{"compound": "crystalline Ti₃MoN₄ electrode on a-ZrO₂, with 4.5 interfacial O atoms per nm²", "method": "r²SCAN", "remark": "a learned potential made the glass; this method failed its lab check", "effective gate work function φ_m,eff [eV]": 4.841}
{"compound": "ordered AlTe₀.₂₅Se₀.₂₅S₀.₅", "space_group": "R3m", "system": "pressure: 1 GPa", "method": "r2SCAN+D3(BJ)", "relative volume change [%]": -3.184}
{"compound": "Nb₇Fe₃B₈", "space_group": "P6/mmm", "method": "r²SCAN", "mean atomic volume [Å³ per atom]": 11.0, "measured": "volume 11.01 Å³/atom (295 K, diffraction)"}
{"compound": "Li₂PbI₄", "space_group": "C2/m", "method": "r2SCAN+rVV10", "m_h at 9° to [100] [m0]": 0.61, "effective mass of holes in the b direction [m0]": 0.77, "hole effective mass at 9° from the normal to the ab plane [m0]": 1.5}
{"compound": "Ta2Te3S", "space_group": "P-1", "method": "HSE", "calculated energy band gap [eV]": 0.00}
{"compound": "CrB-type yttrium monosilicide", "method": "optB86b-vdW", "ΔE_f [eV/atom]": -0.90, "measured": "formation enthalpy -135 kJ/mol, or -0.698 eV/atom (298 K)"}
{"compound": "Cu₆GaO₈Cl", "space_group": "Fm3̄m", "method": "r2SCAN shifted to the HSE06 gap", "long-wavelength refractive index": 4.49, "clamped-ion dielectric permittivity ε(∞)": 20.1, "optical constant n at 589 nm": 2.21, "absorption threshold for vertical transitions at α = 1 μm⁻¹ [eV]": 0.61, "calculated absorption onset relative to the band gap [eV]": 0.00, "absorption threshold for vertical transitions at α = 10 μm⁻¹ [eV]": 0.68}
{"compound": "Ca2Zn2As3", "space_group": "C2/m", "system": "electrons", "method": "r2SCAN + spin-orbit coupling", "remark": "The undoped crystal's own electrons and holes change the coefficient by 10 μV/K or more up to 10¹⁸ per cm³ at 600 K and up to 10¹⁹ at 900 K, and the second set's often at heavier doping and lower temperature too. Those values, of which some even have their sign reversed, hang on the gap, and on giving electrons and holes the same relaxation time. r2SCAN usually makes a gap too narrow. HSE06 gives these bands a gap of 0.80 eV", "Seebeck coefficient S at T = 900 K and doping concentration 1e+18 cm⁻³ [μV/K]": 23, "Seebeck coefficient S at T = 900 K and doping concentration 1e+19 cm⁻³ [μV/K]": -214, "Seebeck coefficient S at T = 900 K and doping concentration 1e+20 cm⁻³ [μV/K]": -213, "Seebeck coefficient S at T = 900 K and doping concentration 1e+21 cm⁻³ [μV/K]": -62}
{"compound": "HfGeTe", "space_group": "P4/nmm", "system": "neutral Ge monovacancy, Ge-rich chemical potentials", "method": "r2SCAN+rVV10", "defect formation energy [eV]": 1.94}
{"compound": "PtSc₆O₁₂", "space_group": "R3̄", "method": "r²SCAN", "vibrational free energy at 50 K [meV atom⁻¹]": 67, "vibrational free energy at 100 K [meV atom⁻¹]": 66, "vibrational free energy at 200 K [meV atom⁻¹]": 58, "vibrational free energy at 298 K [meV atom⁻¹]": 44, "vibrational free energy at 600 K [meV atom⁻¹]": -38, "vibrational free energy at 1000 K [meV atom⁻¹]": -201}
{"compound": "NaCaLuH₆", "space_group": "P6̄", "system": "pressure: 10 GPa", "method": "PBEsol+D3(BJ)", "frequency of the lowest Γ-point optical mode (negative values denote imaginary frequencies) [cm^-1]": 104.0}
{"compound": "vanadium aluminum carbide (V₂AlC)", "space_group": "R3m", "method": "r²SCAN", "incompressibility [GPa]": 186, "measured": "V2AlC (P63/mmc): bulk modulus 152 GPa (sound velocities)"}
{"compound": "sphalerite-type cadmium selenide", "method": "r2SCAN+rVV10 and r2SCAN", "average energy of the polar longitudinal-optic modes [meV]": 26}
{"compound": "Pd2AlSn4", "space_group": "R-3m", "method": "r²SCAN", "ΔE_f [eV/atom]": -0.31}
{"compound": "BaBeS₂", "space_group": "Ama2", "method": "r²SCAN", "electron effective mass m_e* along the a direction [m0]": 0.66, "electron mass parallel to the b-axis [m0]": 1.8, "c-axis electron effective mass [m0]": 3.3}
{"compound": "Rb2CuBr2Cl2", "space_group": "Cmce", "system": "at 300 K", "method": "r2SCAN+rVV10", "cubic-to-harmonic force ratio in percent at classical thermal displacements": 26, "percentage of the inverse lifetime of heat-carrying phonons due to four-phonon collisions": 18, "coherences' conductivity κ_C as a percentage of total lattice thermal conductivity": 15}
{"compound": "Au₂PbBi", "space_group": "Amm2", "method": "r²SCAN", "average Bader charge of Au [e]": -0.57, "average Bader charge of Pb [e]": 0.61, "average Bader charge of Bi [e]": 0.53}
{"compound": "GaSiAsSe", "space_group": "P3m1", "method": "r2SCAN+rVV10", "Ga RMS displacement per axis at 0 K [Å]": 0.045, "Si RMS displacement per axis at 0 K [Å]": 0.050, "As RMS displacement per axis at 0 K [Å]": 0.043, "Se RMS displacement per axis at 0 K [Å]": 0.043}
{"compound": "NdPt₄In", "space_group": "F4̄3m", "method": "r²SCAN", "C_abs/V of a small sphere in water (400–700 nm) [μm²/μm³]": 13, "C_abs/V of a small sphere in water (700–1350 nm) [μm²/μm³]": 4.5}
{"compound": "ZrHfSe2Te2", "space_group": "P2/m", "system": "-1.5% uniaxial strain along [100]", "method": "DFT-LDA", "mean atomic volume [Å³ per atom]": 25.4}
{"compound": "LaIrSn₂", "space_group": "Cmcm", "method": "r²SCAN", "unscreened Drude plasma frequency ħω_p [eV]": 4.29, "minimum Drude plasma frequency over polarization directions [eV]": 2.38, "first (lowest) plasmon energy [eV]": 13.61, "opaque-surface solar absorptance α_sol [%]": 48, "light transmittance τ_v of a 10 nm layer [%]": 32, "width of the hyperbolic region [eV]": 0.00}
{"compound": "Li2GeF6", "space_group": "P-31m", "system": "on the lattice of Li2SnF6", "method": "HSE", "calculated energy band gap [eV]": 8.56}
{"compound": "NbCu₂", "space_group": "I4/mmm", "method": "GGA-PBEsol", "second-order elastic constant C13 [GPa]": 149.8, "second-order elastic constant C33 [GPa]": 219.3, "second-order elastic constant C44 [GPa]": 111.8, "ν (Hill average)": 0.343, "aggregate compressional wave velocity V_P [km/s]": 5.317, "transverse wave speed c_T in a polycrystalline solid [km/s]": 2.601}
{"compound": "amorphous Ge₀.₁₃As₀.₁₃Se₀.₇₄", "method": "r2SCAN with HSE06's shift", "remark": "a learned potential made the glass; this method failed a lab check: Tauc gap, between like materials", "calculated Tauc band gap [eV]": 1.703}